KAs₄O₆F in P6mm, No. 183
functional: r2SCAN+rVV10
total magnetic moment per atom: 0.00 μB/atom

Cr3Si-type Nb₃Os
functional: DFT (r2SCAN)
bulk modulus B0: 237 GPa

Ta₂TiC₃ in Immm, No. 71
functional: DFT (PBEsol)
average volume per atom: 10.6 Å³ per atom

InIr₂Te₄ in C2/m, No. 12
functional: r2SCAN+rVV10
ρ: 8.52 g cm⁻³
cohesive energy: 4.21 eV/atom
Fermi-level density of states: 0.15 per eV per atom

copper iodide in P3m1, No. 156
functional: r2SCAN+rVV10
ρ: 6.04 g cm⁻³
energy relative to the most stable decomposition products: 14 meV/atom
cohesive energy: 2.97 eV/atom
experimental value: CuI (F-43m): cohesive energy = 2.66 eV per atom (heats of formation); CuI (marshite, F-43m): density = 5.68 g/cm³ (measured specific gravity)

LaZnSbO in P4/nmm, No. 129
functional: r2SCAN+rVV10
average volume per atom: 21.1 Å³ per atom

rutile iridium dioxide, at 4.5 GPa
functional: DFT (PBEsol)
relative volume change: -1.478 %

Ba₂WO₅ in Pnma, No. 62
functional: hybrid DFT (HSE06)
calculated band gap: 4.27 eV
experimental value: band gap = 3.9 eV (powder, UV-vis diffuse reflectance)

inverse spinel copper(II) ferrite in Imma, No. 74
functional: hybrid DFT (HSE06)
average volume per atom: 10.5 Å³ per atom

Li₅(CN₂)N in P-6m2, No. 187
functional: DFT (r2SCAN)
ρ: 1.69 g cm⁻³
energy relative to the most stable decomposition products: 39 meV/atom
cohesive energy: 3.90 eV/atom

CaWN₂ in P6₃/mmc, No. 194
functional: DFT (r2SCAN)
hole effective mass in the heaviest direction: 0.86 m0
valence-band DOS effective mass: 0.28 m0
energy separation to the next band at the valence band maximum: 1.07 eV
minimum VB1–VB2 splitting over states near the VBM: 0.69 eV
electron DOS effective mass m*_DOS (limited): 1.15 m0

Li₅BrF₄ in I4/m, No. 87
functional: r2SCAN0
average volume per atom: 10.9 Å³ per atom

chalcopyrite copper indium sulfide
functional: hybrid DFT (HSE06)
calculated minimum direct energy gap: 1.29 eV
ρ: 4.67 g cm⁻³
energy relative to the most stable decomposition products: -80 meV/atom
experimental value: band gap = 1.5 eV (chalcopyrite, 298 K), density = 4.75 g/cm³ (chalcopyrite)

NbFeSb in F-43m
functional: DFT (PBEsol)
shear modulus (VRH average): 87.36 GPa
Young's modulus (Voigt–Reuss–Hill average): 226.3 GPa
C11: 342.2 GPa
C12: 105.0 GPa
C44: 71.06 GPa
polycrystalline Poisson's ratio ν (Hill average): 0.295

Li₂AsF₅ in P4₂, No. 77
functional: DFT (PBE)
total magnetic moment per atom: 0.00 μB/atom

osbornite (titanium mononitride), at 6 GPa
functional: DFT (PBEsol)
average volume per atom: 9.1 Å³ per atom
experimental value: TiN (Fm-3m) at ambient pressure: volume = 9.51 Å³/atom (diffraction)

CuGaI₄ in Pban, No. 50
functional: vdW-DF-cx
formation energy per atom: -0.35 eV/atom

BaSrScZr₂N₅ in Imm2, No. 44
functional: DFT (r2SCAN)
average volume per atom: 16.7 Å³ per atom

wurtzite GaN in P63mc, -0.75% biaxial strain in the (0001) plane
functional: PET-OMAD-S (machine-learned potential)
E(ε) − E(0): 1.717 meV/atom
mean in-plane normal stress in the tension-positive convention: -3.240 GPa

lithium chloride monoammoniate in Cmc2₁, No. 36
functional: vdW-DF-cx
ρ: 1.38 g cm⁻³
energy relative to the most stable decomposition products: -18 meV/atom

kieserite-type MnSeO₄·H₂O
functional: r2SCAN+U
average volume per atom: 11.6 Å³ per atom

Rb2NaInSb2 in Ibam
functional: DFT (PBE)
ρ: 4.03 g cm⁻³
cohesive energy: 2.19 eV/atom

Co₂IBr₃ in P222₁, No. 17
functional: DFT (r2SCAN)
ρ: 4.15 g cm⁻³
cohesive energy: 3.00 eV/atom

LaIrCd₂ in Cmcm, No. 63
functional: DFT (PBEsol)
formation energy per atom: -0.40 eV/atom

K₂HgSnTe₄ in I-42m, No. 121
functional: DFT (r2SCAN)
optical dielectric constant calculated with r2SCAN: 8.24

B2AlN3 in P3m1
functional: PBE+D3
calculated band gap: 3.01 eV

BaAu2Bi2 in P4/nmm
functional: r2SCAN+rVV10
total magnetic moment per atom: 0.00 μB/atom

hexagonal yttria in P-3m1, No. 164
functional: r2SCAN+rVV10
ρ: 5.59 g cm⁻³
energy relative to the most stable decomposition products: 41 meV/atom
cohesive energy: 7.33 eV/atom
experimental value: Y2O3 (cubic, Ia-3): density = 5 g/cm³ (theoretical density, X-ray and pycnometer), cohesive energy = 7.2726 eV per atom (0 K)

nickeline (nickel arsenide), at 2 GPa
functional: DFT (PBEsol)
a: 3.586 angstrom
c lattice constant: 4.926 angstrom
ρ: 8.090 g cm⁻³
nearest-neighbor distance averaged over all atoms: 2.409 angstrom
distance from arsenic to the closest atom in its first coordination shell: 2.409 angstrom
first-shell As bond distance (max.): 2.409 angstrom
experimental value: NiAs (niccolite, P63/mmc) at ambient pressure: a = 3.618, c = 5.034 Å (298 K, X-ray diffraction); NiAs (nickeline, P63/mmc) at ambient pressure: density = 7.78 g/cm³ (from specific gravity)

BiSbTe₃ in R3m, No. 160
functional: r2SCAN+rVV10
average volume per atom: 34.0 Å³ per atom

AlB₂N₂P in I-4m2, No. 119, +2.4% biaxial strain in the (001) plane
functional: PET-MAD-S 1.6 (machine-learned potential)
E(ε) − E(0): 12.09 meV/atom
mean in-plane normal stress in the tension-positive convention: 8.356 GPa

RbTl2ScF6 in Fm-3m
functional: r2SCAN+rVV10
ρ: 5.66 g cm⁻³
energy relative to the most stable decomposition products: 71 meV/atom
cohesive energy: 4.56 eV/atom